Calculated properties

At the rev-vdW-DF2 level, Sb2SSe2 (space group #164) shows a volume per atom of 26.7 Å3/atom. According to HISS, Al2Ga3N3Sb2 (space group #160) has a volume per atom of 16.7 Å3/atom. At the r2SCAN+D3(BJ)-ATM level, Al4ScP3Se3 (space group #25) shows a volume per atom of 23.5 Å3/atom. At the MACE-MPA-0 (machine-learned potential) level, Nb3LiO8 (space group #15) shows a volume per atom of 12.2 Å3/atom. Experiment gives Nb3LiO8 (P21/c) a volume of 11.40 Å³/atom (diffraction). At the r2SCAN level, GaAgSe2 (space group #72) shows a volume per atom of 24.1 Å3/atom. As measured, GaAgSe2 (I-42d) has a volume of 24.42 Å³/atom (diffraction). At the r2SCAN+rVV10 level, MoTeSe (space group #160) shows a volume per atom of 23.0 Å3/atom. At the r2SCAN level, Ga2Ti (space group #65) shows a volume per atom of 15.4 Å3/atom. According to r2SCAN, Ti2CuO5 (space group #15) has a volume per atom of 10.5 Å3/atom. According to r2SCAN, Sn13Fe2 (space group #2) has a volume per atom of 26.7 Å3/atom. According to MACE-MPA-0 (machine-learned potential), GaAuBa4 (space group #123) has a volume per atom of 43.3 Å3/atom. According to HSE06, ordered In1.5Al0.5O3 (space group #148) has a volume per atom of 11.8 Å3/atom. According to optB88-vdW, wurtzite ZnTe (space group #186) (+1.5% biaxial strain in the (10-10) plane) has a volume per atom of 30.6 Å3/atom. Measurements on unstrained ZnTe (P63mc) find a volume of 27.59 Å³/atom (diffraction). According to SevenNet-l3i5 (machine-learned potential), rock-salt TaC has a volume per atom of 11.2 Å3/atom. Experimentally, it has a volume of 11.04 Å³/atom (diffraction). At the HSE06+D3 level, ThIBr3 (space group C2/m) shows a volume per atom of 33.0 Å3/atom. At the PET-OMat-S (machine-learned potential) level, GeSi5C6 (space group #115) shows a volume per atom of 10.7 Å3/atom. According to PBEsol, InGa2AlP4 (space group P-42m) has a volume per atom of 21.4 Å3/atom. At the PET-OMAD-S (machine-learned potential) level, Pd6Pt3Al2Li (space group #12) shows a volume per atom of 14.2 Å3/atom. At the r2SCAN+rVV10 level, C7H9AuN4S2 (space group #2) shows a volume per atom of 11.8 Å3/atom. In experiments on it, the volume is 12.32 Å³/atom (100 K, diffraction). At the SevenNet-l3i5 (machine-learned potential) level, ZnCo4Si3 (space group #146) (-1.6% biaxial strain in the (0001) plane) shows a volume per atom of 11.1 Å3/atom. At the r2SCAN level, AuPdZr2 (space group #123) shows a volume per atom of 18.8 Å3/atom. According to SevenNet-l3i5+D3(BJ) (machine-learned potential), InAlO3 (space group Cmc21) has a volume per atom of 12.3 Å3/atom. According to PBEsol, CdS (space group #160) has a volume per atom of 24.7 Å3/atom. In experiments on CdS (F-43m), the volume is 24.81 Å³/atom (diffraction). At the PET-OMat-S (machine-learned potential) level, TaAu (space group Cmcm) shows a volume per atom of 17.7 Å3/atom. According to PET-OMat-S+D3(BJ) (machine-learned potential), gamma-InSe (space group #160) (+1.2% biaxial strain in the (0001) plane) has a volume per atom of 29.7 Å3/atom. According to SOGGA, ordered Sc0.5Al0.5N (space group #129) (at 3 GPa) has a volume per atom of 9.7 Å3/atom. According to SCAN, CdCu2Sr (space group #166) has a volume per atom of 22.4 Å3/atom. According to PBEsol, ordered HgBe2S1.5Se1.5 (space group #156) has a volume per atom of 18.9 Å3/atom. At the r2SCAN+rVV10 level, Ag2S3 (space group Fdd2) shows a volume per atom of 22.3 Å3/atom. At the LDA level, ScRbF2Cl2 (space group #123) shows a volume per atom of 21.7 Å3/atom. According to PBEsol, Cd6Se4TeS (space group #8) has a volume per atom of 28.6 Å3/atom. At the r2SCAN level, In3Ir2Sc3 (space group #189) shows a volume per atom of 19.7 Å3/atom. According to PET-OMat-S (machine-learned potential), Zn2CdHgSe4 (space group I-42m) has a volume per atom of 26.8 Å3/atom.